When C6H9N3O2 (P212121, Z = 4, single crystal, 298 K, single-crystal X-ray diffraction) is measured, the unit cell volume is 710.9 Å³.
When Fe2CoO4 (spinel structure, Fd-3m, Z = 8) is measured, the unit cell volume is 582.2 Å³.
When Li2AlAg (F-43m, 16 atoms per cell, diffraction) is measured, the unit cell volume is 256 Å³.
Researchers measured Na2Si2O5 (P21/c, Z = 4, diffraction) and found that its unit cell volume is 491.1 Å³.
Researchers measured Cs2SO4 (Pnma, Z = 4, diffraction) and found that its unit cell volume is 553.4 Å³.
Researchers measured C8H2F5N2 (P-1, Z = 2, 100 K, diffraction) and found that its unit cell volume is 367.8 Å³.
Researchers measured GdNiC2 (Amm2, 8 atoms per cell) and found that its unit cell volume is 100.2 Å³.
Researchers measured ThSb2 (C38, P4/nmm, 6 atoms per cell) and found that its unit cell volume is 172.3 Å³.